First-principles data

Formula, Space group, System, Theory, Result, experimental value
RbIr2P2, I4/mmm, element: Ir, "r²SCAN, harmonic, at constant volume", harmonic vibrational heat capacity at 298 K calculated with r2SCAN 113.0 J/(mol K), -
LiBF4, Cmcm, -, "r²SCAN, harmonic, at constant volume", harmonic vibrational heat capacity at 298 K calculated with r2SCAN 103.2 J/(mol K), -
CsCu2S2, I4/mmm, element: Cu, "r²SCAN, harmonic", "first phonon band gap edge ratio from r2SCAN (upper/lower, 1 when there is no gap) 1.7; zero-point energy (r2SCAN) 27.7 meV/atom; r²SCAN-calculated S_vib at 298 K 190.5 J/(mol K); Cu phonon band center from r2SCAN 115 cm⁻¹; ⟨F⟩_Cu (r²SCAN) 60 N/m; square root of the one-axis MSD of copper atoms at 0 K calculated with the r²SCAN functional 0.0522 Å", -
BaAlSiH, P3m1, -, PET-OMAD-S (machine-learned potential), entropy S at T = 298.15 K 98.12 J/(mol K), -
Cs2UO4, I4/mmm, -, "PET-OMat, harmonic, at constant volume, on a structure that the potential relaxed and DFT didn't", "constant-volume heat capacity CV at 298 K (MLIP, harmonic approximation) 153.3 J/(mol K)", heat capacity = 36.31 cal/(mol K) (298 K)
Tl3NbSe4, I-43m, element: Tl, "r²SCAN, harmonic", "first phonon band gap edge ratio from r2SCAN (upper/lower, 1 when there is no gap) 2.26; zero-point energy (r2SCAN) 18.5 meV/atom; r²SCAN-calculated S_vib at 298 K 429.6 J/(mol K); Tl phonon band center from r2SCAN 35 cm⁻¹; ⟨F⟩_Tl (r²SCAN) 20 N/m", -
PbSbO2I, I4mm, -, "PBEsol, harmonic, at constant volume", "constant-volume heat capacity at 298 K (PBEsol, harmonic approximation) 114.0 J/(mol K)", -
B20 CoSi, P213, at 1.5 GPa, PET-OMAD-S (machine-learned potential), frequency of the lowest Γ-point optical mode (negative values denote imaginary frequencies) 190.3 cm⁻¹; mean coefficient of linear thermal expansion at room temperature 8.535 ppm/°C; macroscopic Grüneisen parameter at room temperature 1.782; constant-pressure heat capacity at room temperature 42.82 J/(mol K); entropy S at T = 298.15 K 40.70 J/(mol K), "CoSi (P213) at ambient pressure: linear thermal expansion coefficient = 11.1 10⁻⁶/K (293 to 1073 K), heat capacity = 44.335 J/(mol K) (298.15 K), standard entropy = 10.2 cal/(mol K) (298 K)"
zinc-blende BeSe, F-43m, -, GGA-PBEsol, mean coefficient of linear thermal expansion at room temperature 6.803 ppm/°C; macroscopic Grüneisen parameter at room temperature 0.841; constant-pressure heat capacity at room temperature 39.56 J/(mol K); entropy S at T = 298.15 K 43.20 J/(mol K), -
AuGaO2, P63/mmc, -, PET-OMAD-S (machine-learned potential), frequency of the lowest Γ-point optical mode (negative values denote imaginary frequencies) 52.19 cm⁻¹; mean coefficient of linear thermal expansion at room temperature 8.061 ppm/°C; CTE perpendicular to c at room temperature 9.424 ppm/°C; c-axis coefficient of thermal expansion (CTE) at room temperature 5.337 ppm/°C; macroscopic Grüneisen parameter at room temperature 1.397; constant-pressure heat capacity at room temperature 80.88 J/(mol K), -
La4Pb3, I-43d, -, "PBEsol, quasi-harmonic to first order, at constant pressure, with the electrons' part, if any", heat capacity at constant pressure at 300 K by PBEsol 176.4 J/(mol K), -
Ta, Im-3m, -, GGA-PBEsol, mean coefficient of linear thermal expansion at room temperature 6.745 ppm/°C; macroscopic Grüneisen parameter at room temperature 1.809; constant-pressure heat capacity at room temperature 25.43 J/(mol K); entropy S at T = 298.15 K 41.17 J/(mol K), "linear thermal expansion coefficient = 6.6 10⁻⁶/K (fibre), Grüneisen parameter = 1.66 (bcc), heat capacity = 25 J/(mol K) (293 K, listed as c_v), standard entropy = 41.51 J/(mol K) (bcc, 298 K)"
Sr3RuC4N4, P1, -, "a learned potential, harmonic, at constant volume, on a structure that the potential relaxed and DFT didn't", "constant-volume heat capacity CV at 298 K (MLIP, harmonic approximation) 221 J/(mol K)", -
rock-salt SnTe, -, -, "PBEsol, quasi-harmonic to first order, at constant pressure, with the electrons' part, if any", heat capacity at constant pressure at 300 K by PBEsol 51.0 J/(mol K), heat capacity = 12.422 cal/(mol K) (298 K)
Cs2SiIF5, P-6, -, "a learned potential, harmonic, at constant volume, on a structure that the potential relaxed and DFT didn't", "constant-volume heat capacity CV at 298 K (MLIP, harmonic approximation) 182.7 J/(mol K)", -
Li2LaIn, Fm-3m, -, "r²SCAN, quasi-harmonic to first order, at constant pressure, with the electrons' part, if any", r2SCAN-calculated heat capacity Cp at room temperature 94.4 J/(mol K), -
rock-salt CsF, Fm-3m, -, "self-consistent phonons (a learned potential corrected by r²SCAN+rVV10, on DFT's structure as the potential relaxed it when warm)", "SCPH stabilisation temperature with a machine-learned force field corrected to the r2SCAN level 0.0 K; SCPH static frequency of the lowest cell-doubling phonon at room temperature with an r2SCAN-corrected MLIP 39 cm⁻¹; static SCPH frequency of the lowest zone-center optical mode at room temperature using an r2SCAN-corrected MLIP 124 cm⁻¹; lowest optical ω_static(Γ), if polar (SCPH, 300 K, r2SCAN-corrected MLP) 124 cm⁻¹; lowest static phonon frequency in the supercell at room temperature (SCPH, r2SCAN-corrected potential) 24 cm⁻¹; SCPH vibrational entropy S_vib at room temperature (r2SCAN-corrected potential) 89.2 J/(mol K)", standard entropy = 92.8 J/(mol K) (298 K)
BGaAs2, P-4m2, -, PET-OMAD-S (machine-learned potential), frequency of the lowest Γ-point optical mode (negative values denote imaginary frequencies) 106.3 cm⁻¹; mean coefficient of linear thermal expansion at room temperature 5.796 ppm/°C; CTE perpendicular to c at room temperature 4.711 ppm/°C; c-axis coefficient of thermal expansion (CTE) at room temperature 7.964 ppm/°C; macroscopic Grüneisen parameter at room temperature 0.816; constant-pressure heat capacity at room temperature 84.76 J/(mol K), -
hcp Mg, -, at 2 GPa, GGA-PBEsol, frequency of the lowest Γ-point optical mode (negative values denote imaginary frequencies) 134.2 cm⁻¹; mean coefficient of linear thermal expansion at room temperature 18.49 ppm/°C; CTE perpendicular to c at room temperature 16.94 ppm/°C; macroscopic Grüneisen parameter at room temperature 1.394; constant-pressure heat capacity at room temperature 24.07 J/(mol K); entropy S at T = 298.15 K 29.86 J/(mol K), "Mg (P63/mmc) at ambient pressure: linear thermal expansion coefficient = 26 10⁻⁶/K (293 to 373 K), linear thermal expansion coefficient = 27 10⁻⁶/K (in the basal plane, 350 K); Mg (hcp, P63/mmc) at ambient pressure: standard entropy = 32.7 J/(mol K) (298 K); Mg (hexagonal, P63/mmc) at ambient pressure: Grüneisen parameter = 1.51 (298 K), heat capacity = 24.8 J/(mol K) (298 K)"
breithauptite (NiSb), -, -, PET-OMAD-S (machine-learned potential), frequency of the lowest Γ-point optical mode (negative values denote imaginary frequencies) 141.3 cm⁻¹; mean coefficient of linear thermal expansion at room temperature 16.09 ppm/°C; CTE perpendicular to c at room temperature 14.54 ppm/°C; c-axis coefficient of thermal expansion (CTE) at room temperature 19.20 ppm/°C; macroscopic Grüneisen parameter at room temperature 2.346; constant-pressure heat capacity at room temperature 49.14 J/(mol K), "heat capacity = 49.7 J/(mol K) (B8, 298 K)"
SmAlO3 perovskite, -, -, "r²SCAN, harmonic", "first phonon band gap edge ratio from r2SCAN (upper/lower, 1 when there is no gap) 1.11; zero-point energy (r2SCAN) 73.0 meV/atom; r²SCAN-calculated S_vib at 298 K 85.0 J/(mol K)", -
Cd4SeS3, Cm, -, GGA-PBEsol, mean coefficient of linear thermal expansion at room temperature 2.903 ppm/°C; macroscopic Grüneisen parameter at room temperature 0.338; constant-pressure heat capacity at room temperature 187.36 J/(mol K); entropy S at T = 298.15 K 306.08 J/(mol K), -
tetragonal KHF2, -, -, PET-OMAD-S (machine-learned potential), frequency of the lowest Γ-point optical mode (negative values denote imaginary frequencies) 85.14 cm⁻¹; mean coefficient of linear thermal expansion at room temperature 43.90 ppm/°C; CTE perpendicular to c at room temperature 43.68 ppm/°C; c-axis coefficient of thermal expansion (CTE) at room temperature 44.34 ppm/°C; macroscopic Grüneisen parameter at room temperature 1.665; constant-pressure heat capacity at room temperature 74.96 J/(mol K), "heat capacity = 76.82 J/(mol K) (tetragonal, 298 K)"
dolomite CaMg(CO3)2, -, temperature: 300, "PET-OMAD, anharmonic (SCPH), at 300 K, on a structure that the potential relaxed and DFT didn't", "mean atomic volume at room temperature by SCPH with a machine-learned force field (MLFF) 10.76 A^3/atom; lattice vibrational entropy at room temperature (SCPH, ML force field) 158 J/(mol K)", "volume = 10.72 Å³/atom (diffraction), standard entropy = 155.2 J/(mol K) (298.15 K, evaluated compilation)"